First-principles data

Crystal; Space group; System; expt.; Functional; Remark; Mean atomic volume [Å³ per atom]
VCoGe2; P4/nmm; -0.5% biaxial strain in the (001) plane; -; DFT-HSE06; -; 13
tetragonal ordered Fe2NiIn0.5Ga0.5; P-4m2; -; -; DFT-PBEsol; -; 12
tetragonal MgNi2O4; I41/amd; -; -; DFT-r2SCAN; -; 10
InTe; P-62c; -; InTe (Fm-3m): volume 29.22 Å³/atom (diffraction); DFT-r2SCAN; -; 39
cubic Ba2ZnTeO6; Fm-3m; -; -; DFT-r2SCAN; -; 14
Rh7Al; Fm-3m; -; -; DFT-PBEsol; -; 13
rhombohedral Ba2NiRh; R3m; -; -; r2SCAN+rVV10; -; 33
rhombohedral SrLa3SbSe4; R3; -; -; DFT-r2SCAN; -; 30
orthorhombic La3Ni; Cmcm; -; -; DFT-r2SCAN; -; 31
YIr2Al2; I4/mmm; -; -; DFT-r2SCAN; -; 18
Ba2SmOsO6; Fm-3m; -; -; DFT-r2SCAN; -; 15
rhombohedral Ta3Mo2; R-3m; -; -; DFT-r2SCAN; -; 17
CdHg3STe3; Amm2; +0.8% biaxial strain in the (001) plane; -; DFT-PBEsol; -; 32
rhombohedral Ca2Y2Zn3; R-3m; -; -; DFT-r2SCAN; -; 26
monoclinic VPd2; C2/c; -; VPd2 (Immm): volume 14.18 Å³/atom (diffraction); DFT-r2SCAN; -; 15
monoclinic CuAgAs2S2; P21/c; 2:2 superlattice; -; SG4; -; 20
Na3CoO2; P42/mnm; -; -; DFT-r2SCAN; -; 17
monoclinic Na4P2Se6; P21/c; -; -; r2SCAN+rVV10; -; 26
cubic Cr2P; Fm-3m; -; Cr2P (Imm2): volume 12.10 Å³/atom (diffraction); DFT (LDA); doubtful; 12
tetragonal Ti2MnRu; P4/mmm; -; -; DFT-r2SCAN; -; 14
rhombohedral La3Ni2Zn7; R-3m; -; -; DFT-r2SCAN; -; 19
monoclinic AlGa2PSb2; Cm; -; -; PET-OMat-S (machine-learned potential); -; 27
monoclinic TlAg2PbF8; P2/m; -; -; DFT-r2SCAN; -; 15
cubic Li4AgCu3F12; Im-3; -; -; r2SCAN+U; -; 10